[r²SCAN] Ga1 O7 Si2 Y1 (space group C2): isotropically averaged linear thermal expansion coefficient (TEC) at 300 K = 3.782 ppm/°C, Grüneisen parameter at 300 K = 0.726, Cp (300 K) = 183.8 J/(mol K), entropy S at T = 298.15 K = 169.9 J/(mol K)
[PBEsol+DMFT] nickel diselenide (NiSe2) (space group P6_3/mmc): γ_el = 4.875 mJ/(mol K²); vs experimental value: NiSe2 (Pa-3): Sommerfeld coefficient 8.49 mJ/(mol K²) (by heat capacity)
[r²SCAN] Mg3Pt (space group P63/mmc): energy above the convex hull = 17 meV per atom, energy of cohesion = 3.31 eV/atom, density of states at the Fermi energy = 0.48 per eV per atom, bare Sommerfeld coefficient = 4.48 mJ/(mol K²), crystallographic density D_x = 5.88 g/cm3, spin-orbit-corrected formation energy per atom = -0.588 eV/atom; vs experimental value: Mg3Pt (P63cm): formation enthalpy -215.6 kJ/mol (powder, 298 K, solution calorimetry)
[r²SCAN] Ag1 Pt9 Ta2 (space group P4/mmm): energy above the convex hull = 0.0 meV per atom, energy of cohesion = 6.39 eV/atom, density of states at the Fermi energy = 0.41 per eV per atom, bare Sommerfeld coefficient = 11.8 mJ/(mol K²), crystallographic density D_x = 19.68 g/cm3, spin-orbit-corrected formation energy per atom = -0.543 eV/atom